According to DFT (r2SCAN), stannite-type Cu2CoSnS4 (600 K) has a κ_ph of 4.4 W/mK, an isotope-pure lattice thermal conductivity (LTC) of 4.4 W/mK, a lattice thermal conductivity κ_L for 100 nm grains of 2.5 W/mK, a lattice thermal diffusivity (D_lat) of 2.1 mm²/s, a constant-volume heat capacity of 2.08 MJ/(m³ K) and a heat-capacity-weighted anharmonic linewidth (% of frequency) of 4.3.
According to DFT (r2SCAN), BaAu2Sn2 (I4/mmm) has a Sn 5p orbital occupancy per atom of 3.2 and a DOS-weighted average of E − E_F over occupied Sn 5p states of -2.86 eV.
According to DD-r²SCANH with spin-orbit coupling, TiGeF6 (Cc) has an offset of the lowest direct gap above the band gap computed with DD-r²SCANH of 0.06 eV.
According to r²SCAN+rVV10, BaSrCdAs2 (Cmc21) has an electron effective mass m_n* (density of states) of 0.17 m₀, a CB effective density of states at room temperature of 1.7e+18 per cm³, a ΔE to next CB of 0.51 eV, an effective mass (holes) of 0.46 m₀, a valence-band density-of-states effective mass of 0.52 m₀ and a valence band effective density of states N_v at room temperature of 9.4e+18 per cm³.
According to DFT (PBEsol), semseyite (Pb9Sb8S21) (applied [100]–[010] shear of +2.25%) has a lowest zone-center optical phonon frequency (negative if imaginary) of 11.28 1/cm.
According to DFT (r2SCAN), ordered Ba0.5Sr0.5MgGe (P4mm) has a modulus of rigidity (G) of 28.2 GPa, a Young modulus of 68.1 GPa, a Poisson ratio (ν) of 0.21, a volumetric mass density of 4.20 g cm⁻³, a bulk modulus of elasticity of 38.6 GPa and a universal anisotropy of 0.41.
At the hybrid DFT (HSE06) level, Li2B6O9F2 (Cc) shows a theoretical bandgap energy of 8.11 eV.
At the DFT (r2SCAN) level, monoclinic CuF2 (P21/c) shows a largest sphere-integrated spin magnetic moment of 0.74 Bohr magnetons and an energy change from the most favourable altermagnetic order to the most favourable competing order of -5.3 meV per magnetic atom. In experiments on CuF2 (P21/c), the ordered moment is 0.75 μB (monoclinic distorted rutile, for Cu, neutron powder diffraction).
At the DFT (PBEsol) level, YMn3Al4O12 (Im-3) (remark: not the ground state) shows a maximum local spin moment of 3.647 Bohr magnetons.
At the r²SCAN+U+rVV10 level, RbPbMn2I8 (P-3) shows a DOS-weighted average of E − E_F over occupied Mn 3d states of -3.74 eV, an I 5p orbital occupancy per atom of 5.4 and a DOS-weighted average of E − E_F over occupied I 5p states of -1.55 eV.
At the r²SCAN with HSE06 band edges level, F_O in NaBa4Sb3O12 (Im-3m) (12e site (0.27, 0, 0)) shows a number of unpaired electrons (q = +1) of 0.00, a number of unpaired electrons (q = 0) of 1 and a number of unpaired electrons (q = -1) of 0.00.
At the optB88-vdW level, MoGeAs (P3212) shows an electronic DOS in a window of about ±0.2 eV centered on the Fermi energy of 0.715 states/eV per atom.
At the DFT (r2SCAN) level, TaMo2 (P4/mmm) shows a density of states at the Fermi level with spin-orbit coupling of 0.44 per eV per atom.
At the DFT (r2SCAN) level, TlH2PO4 (P21/c) shows an average Bader volume of Tl of 30.6 Å³, an average Bader volume of H of 1.1 Å³, an average Bader volume of P of 2.9 Å³ and an average Bader volume of O of 16.7 Å³.
According to DFT (r2SCAN), NbPt3Zn2 (P4/mmm) has a plasma energy ħω_p of 5.83 eV, a Fermi velocity v_F (rms) of 7.54 ×10⁵ m/s, a ρ_0 × λ of 11.9 ×10⁻¹⁶ Ω m², a minimum plasma frequency of 5.78 eV, a maximum plasma frequency of 5.91 eV and a resistivity × MFP along the best axis of 11.7 ×10⁻¹⁶ Ω m².
At the DFT (r2SCAN) level, MnCu5P (P4/mmm) shows a net spin moment of 0.66 Bohr magnetons per atom.